Computed values

When electron carriers in ordered GeSe0.875S0.125 in P-1, triclinic is calculated with HSE06+SOC, the Seebeck coefficient α for a doping density of 1e+18/cm³ at 900 K is -672 μV K⁻¹, the Seebeck coefficient α for a doping density of 1e+19/cm³ at 900 K is -474 μV K⁻¹, the Seebeck coefficient α for a doping density of 1e+20/cm³ at 900 K is -278 μV K⁻¹ and the Seebeck coefficient α for a doping density of 1e+21/cm³ at 900 K is -93 μV K⁻¹.
We ran DFT-r2SCAN on LiGaSiO4 in Pna21 and found that its NLO coefficient d_powder is 0.21 pm/V, its largest second-harmonic generation d coefficient for all-parallel polarisations is 0.27 pm/V and its Miller coefficient is 0.048 pm/V.
We ran r2SCAN+rVV10 on C4H12Cl2FeO4 in P2_1/c, monoclinic and found that its root-mean-square displacement of Fe along one axis at 298 K is 0.127 Å, its root-mean-square displacement of H along one axis at 298 K is 0.211 Å, its root-mean-square displacement of C along one axis at 298 K is 0.153 Å, its root-mean-square displacement of O along one axis at 298 K is 0.155 Å and its root-mean-square displacement of Cl along one axis at 298 K is 0.148 Å.
When electrons in Rb2HgO2 in I4/mmm is calculated with HSE06+SOC, the peak τ-scaled power factor σS²/τ at 300 K is 18 ×10¹⁰ W/(m K² s), the peak τ-scaled power factor σS²/τ at 600 K is 38 ×10¹⁰ W/(m K² s) and the peak τ-scaled power factor σS²/τ at 900 K is 59 ×10¹⁰ W/(m K² s).
When β-cadmium uranate is calculated with DFT-r2SCAN (remark: without LO-TO splitting), the highest optical phonon frequency at Γ is 720 1/cm.
When orthorhombic GeS2 in Fdd2 is calculated with r2SCAN0, the theoretical bandgap is 4.63 eV. In the lab, GeS2 (phase not stated) shows a band gap of 3.4 eV.
We ran r2SCAN+rVV10 on Sc3C2 in R-3m, rhombohedral and found that its spectral width of the hyperbolic regime is 0.19 eV and its mean imaginary part of the interband dielectric function from 800 to 2500 nm is 6.9.
We ran DFT-r2SCAN on MgGa12Al7 in R-3, rhombohedral and found that its ΔH_f is 0.10 eV/atom.
We ran DFT-r2SCAN on Ca3Al2Si2 in Immm (remark: without LO-TO splitting) and found that its highest optical phonon frequency at Γ is 430 1/cm.
We ran DFT-r2SCAN on CaMgOS in Pca2_1, orthorhombic and found that its EFG V_zz (S) is -1.24 ×10²¹ V/m², its EFG asymmetry parameter η at the S site is 0.46, its magnitude of the S quadrupole coupling constant is 2.09 MHz and its highest zero-field quadrupole resonance frequency of the S nuclei is 1.08 MHz.
When Zn3In2Se6 in R3 is calculated with DFT-PBEsol (remark: doubtful), the static k value is 11.5.
When C10H14N8O4S2 in P21/c is calculated with r2SCAN+rVV10, the volume is 9.6 Å³/atom.
When orthopyroxene magnesium metagermanate is calculated with DFT-r2SCAN (remark: without LO-TO splitting), the highest optical phonon frequency at Γ is 920 1/cm. When it is measured, the highest zone-centre phonon is 903 cm⁻¹ (powder, micro-Raman spectroscopy).
We ran DFT-r2SCAN on Sc3Ni2Ge4 in C2/m and found that its number of electrons in occupied 4p states per Ge atom is 3.1 and its DOS-weighted average of E − E_F over occupied Ge 4p states is -3.39 eV.
We ran r2SCAN with HSE06 band edges on La_{Sr} in strontium selenite in P2_1/m, monoclinic (in the growth that favours it most) and found that its formation energy (E_F = E_g/2) is 0.26 eV.
We ran DFT-HSE06 on O_{i} in BaCu2O2 in I4_1/amd, tetragonal (remark: further charges may be stable) and found that its (0/1-) charge transition level above the VBM is 0.82 eV, its (0/1-) charge transition level below the CBM is 1.76 eV, its (1-/2-) charge transition level above the VBM is 2.07 eV and its (1-/2-) charge transition level below the CBM is 0.51 eV.
When Hf3Ti3GaSb2 in P-62m is calculated with DFT-r2SCAN, the number of electrons in occupied 5d states per Hf atom is 3.2, the DOS-weighted average of E − E_F over occupied Hf 5d states is -1.98 eV, the number of electrons in occupied 3d states per Ti atom is 2.9, the DOS-weighted average of E − E_F over occupied Ti 3d states is -1.31 eV, the number of electrons in occupied 4s states per Ga atom is 1.1 and the DOS-weighted average of E − E_F over occupied Ga 4s states is -7.03 eV.
We ran DFT-r2SCAN on Sc3IrIn2Al3 in P-62m and found that its elastic stiffness C11 is 153 GPa, its elastic stiffness C12 is 51.7 GPa, its elastic stiffness C13 is 64.1 GPa, its elastic stiffness C33 is 175 GPa and its elastic stiffness C44 is 77.1 GPa.
We ran DFT-HSE06 on MnOF(1 0 0) in C2/m, monoclinic (F termination above Mn2O2, from the bulk band edges) and found that its surface electron affinity is 5.41 eV.
When Sc3Ru3Sn2Si in P-62m, hexagonal is calculated with DFT-r2SCAN, the density of states at the Fermi energy including spin-orbit interaction is 0.29 per eV per atom.
When electrons in monoclinic InSe in C2/m is calculated with HSE06+SOC, the largest ratio of power factor to scattering time at 300 K with a thermopower of at least 100 μV/K in magnitude is 8.0 ×10¹⁰ W/(m K² s) and the largest ratio of power factor to scattering time at 600 K with a thermopower of at least 100 μV/K in magnitude is 57 ×10¹⁰ W/(m K² s).
We ran r2SCAN with HSE06 band edges on V_{O} in α-Y2TiO5 (site 4c at 0.27 0.25 0.38, in the growth that favours it most) (remark: further charges may be stable) and found that its defect formation energy of the +2 charge state for E_F at the valence band edge is -6.54 eV, its defect formation energy of the +1 charge state for E_F at the valence band edge is -2.95 eV and its defect formation energy of the 0 charge state for E_F at the valence band edge is 0.91 eV.
When Ba7Ir(BO3)6 in R-3, rhombohedral is calculated with DFT-r2SCAN, the m_e* (DOS) is 10 m_0, the effective density of states in the conduction band at 300 K is 8.2e+20 per cm³, the gap to the next-higher conduction band in the same spin channel is 2.79 eV, the separation between the spin-up and spin-down conduction band minima is 2.56 eV, the effective mass of holes is 33 m_0 and the effective hole mass for density of states calculations is 8.8 m_0.
We ran DFT-HSE06 on MnAs4S7 in C2/m, monoclinic and found that its theoretical E_g^dir is 1.11 eV.
When KYO2(11-20) in P6_3/mmc, hexagonal (6.9 Å film) is calculated with TM (remark: doubtful: it includes the strain energy of another functional's geometry), the specific surface energy is 1.20 J/m².
We ran DFT-PBEsol on AuGaS2 in I-42d, tetragonal (remark: without LO-TO splitting) and found that its highest optical phonon frequency at Γ is 357 1/cm.
We ran DFT-r2SCAN on Rh2SnP in P2_1/c, monoclinic and found that its number of electrons in occupied 3p states per P atom is 3.3 and its DOS-weighted average of E − E_F over occupied P 3p states is -5.41 eV.
When Ag6SeF5 in C2/m, monoclinic is calculated with DFT-r2SCAN, the Ag 4d projected DOS at the Fermi level (states/eV per Ag atom) is 0.48, the Se 4p projected DOS at the Fermi level (states/eV per Se atom) is 1.88 and the F 2p projected DOS at the Fermi level (states/eV per F atom) is 0.19.
We ran DFT-r2SCAN on BaGd2ZnO5 in Pnma, orthorhombic (remark: in its own antiferromagnetic order) and found that its net spin moment is 0.00 μB per atom.
When Ti2Pt2InBi in I-42d, tetragonal is calculated with r2SCAN shifted to the HSE06 gap, the long-wavelength index of refraction is 4.43, the optical dielectric constant is 19.6, the optical constant n at 589 nm is 5.88, the long-wavelength refractive-index anisotropy is 0.019, the birefringence (λ = 589 nm) is 0.233 and the direct absorption edge (α = 1 μm⁻¹) is 1.48 eV.
We ran r2SCAN+rVV10 on Ba7SrAu3 in Cm, monoclinic and found that its Ba 5d projected DOS at the Fermi level (states/eV per Ba atom) is 0.73, its Sr 4d projected DOS at the Fermi level (states/eV per Sr atom) is 0.45 and its Au 5d projected DOS at the Fermi level (states/eV per Au atom) is 0.027.
When Gd3MnGaS7 in P6_3, hexagonal is calculated with DFT-r2SCAN, the mean energy of the filled gallium 4s states measured from the valence band edge is -8.14 eV, the number of electrons in occupied 4p states per Ga atom is 1.7, the number of electrons in occupied 3p states per S atom is 4.7 and the mean energy of the filled sulfur 3p states measured from the valence band edge is -2.74 eV.